Computed values

Hg₂Ac [Imma] / DFT (PBEsol) / average volume per atom 27.7 Å^3/atom
Hf₂ZrCaO₇ [C2] / r2SCAN meta-GGA / average volume per atom 15.4 Å^3/atom
Ga₂AlCu₃Te₆ [Cm], 33% unlike-species pairs, Cm ordering / DFT (PBEsol) / average volume per atom 27.0 Å^3/atom
Bi₂O₃ [P4₂] / r2SCANh / average volume per atom 22.4 Å^3/atom [measured: Bi2O3 (P-421c): volume = 16.88 Å³/atom (diffraction)]
YSeI [Pmmn] / r2SCAN+D3(BJ) / average volume per atom 35.4 Å^3/atom
SrCa2Ga [P4/mmm] / PET-OMat-S (machine-learned potential) / average volume per atom 35.9 Å^3/atom
NbScO₄ [C2/m], (001) in-plane biaxial strain of +1.6% / HSE06 hybrid DFT / average volume per atom 13.9 Å^3/atom
PtPd₂B [Pmmn] / r2SCAN meta-GGA / average volume per atom 13.3 Å^3/atom
I2O5 [P21/c] / r2SCAN+rVV10 / average volume per atom 15.0 Å^3/atom
InCl₂F [Immm] / r2SCAN+rVV10 / average volume per atom 22.1 Å^3/atom
SrFePO₄F₂ [P2₁/c] / r2SCAN+U / average volume per atom 12.2 Å^3/atom [measured: volume = 12.12 Å³/atom (diffraction)]
InRu₂Sb₅ [C2/m] / r2SCAN+rVV10 / average volume per atom 25.5 Å^3/atom